We ran r2SCAN meta-GGA on C18H16N2O4 in P-1 (remark: doubtful) and found that its directionally averaged hole effective mass (harmonic mean) is 4.706 m₀.
We ran derived from AMSET without the carriers' screening of phonons (r2SCAN's bands fitted to HSE06's, with spin-orbit coupling), and from the phonons' Boltzmann equation (r2SCAN) on CdTe2Zn in R3m (temperature: 300) and found that its figure of merit zT at 600 K and optimal hole doping, with κ_l scaled from its 300 K value is 0.24.
We ran HSE06 hybrid DFT on a substitutional chlorine impurity at the selenium site (ClSe) (next to 1 Cd and 3 Zn) in CdSe2Zn in C2 (1/18 substitution) (remark: doubtful: it includes the strain energy of another functional's geometry) and found that its ΔE_sub is 1.12 eV.
We ran r2SCAN meta-GGA on Ca5Mg4 in C2/m and found that its Ca 3d partial density of states at the Fermi level per eV per Ca atom is 0.90.
We ran r2SCAN+rVV10 on TaTe4 in P4/ncc and found that its volume is 29.6 Å3/atom. In the lab, TaTe4 (P4cc) shows a volume of 28.89 Å³/atom (diffraction).
When ZrPd3 on diamond(001) is calculated with r2SCAN meta-GGA, the energy per unit interface area is 4.56 J/m2.
We ran r2SCAN + spin-orbit coupling on BiHf2InPt2 in I-42d and found that its energy separation of the spin-split valence bands is 15 meV, its coefficient α of the SOC-induced valence-band spin splitting is 0.12 eV Å, its conduction-band spin splitting Δ_c is 34 meV and its CB spin-splitting coefficient α is 0.46 eV Å.
We ran HSEsol on Au4Bi3In4Sn in Pm and found that its calculated energy gap is 0.00 eV.
We ran evGW0@PBEsol on zinc-blende boron monophosphide in F-43m and found that its calculated min. direct gap is 4.445 eV. Experimentally, BP (F-43m) has a smallest direct gap of 4.25 eV (film, photo- and electroreflectance).
When nitrate of potash phase IV is calculated with r2SCAN meta-GGA, the mean K on-site force constant is 36 N/m, the mean N on-site force constant is 939 N/m and the mean O on-site force constant is 372 N/m.
When Ag3PdF6 in P21/c is calculated with r2SCAN meta-GGA, the mean Ag on-site force constant is 60 N/m, the mean Pd on-site force constant is 439 N/m and the mean F on-site force constant is 79 N/m.
When AmNa8O18Si6 in R-3m is calculated with r2SCAN meta-GGA, the hole effective density of states (Nv) at room temperature is 8.1e+20 cm⁻³, the spacing between the uppermost valence band and the next one of like spin is 0.26 eV and the absolute energy difference between the majority- and minority-spin VBMs is 0.98 eV.
When Mn3TeO6 (trimanganese tellurate) in R-3 is calculated with r2SCAN+U, the oxygen 2p occupation number per atom is 5.2 and the O 2p-band center vs. VBM (occupied states) is -3.95 eV.
When LiNbO12Te3 in P2 is calculated with r2SCAN + spin-orbit coupling, the energy separation of the spin-split valence bands is 0.00 meV and the conduction-band spin splitting Δ_c is 0.00 meV.
When SmAg2In in Fm-3m is calculated with r2SCAN meta-GGA, the bulk modulus B_0 is 83 GPa.
When a missing calcium atom (VCa) in CaGe4O9 in C2 (under the most favorable growth conditions for the defect) is calculated with r2SCAN with HSE06 band edges, the energy of defect formation with the Fermi level at the gap centre is 2.95 eV.